Tables give the first ionization potential of oxygen (O) as 13.62 eV. Tables give the first ionization potential of lithium (Li) as 5.39 eV.